DFT results

1. Ba4Nb2WO12 in R3m: an optimally tuned hybrid with spin-orbit coupling computed bandgap energy 4.72 eV
2. Al2PAs in No. 11: HSE computed bandgap energy 1.00 eV
3. VMnIr6 in No. 123: r²SCAN computed bandgap energy 0.00 eV
4. Ti4Ir2O in Fd-3m: r²SCAN computed bandgap energy 0.00 eV [lab value: band gap 0 eV (metallic, no gap)]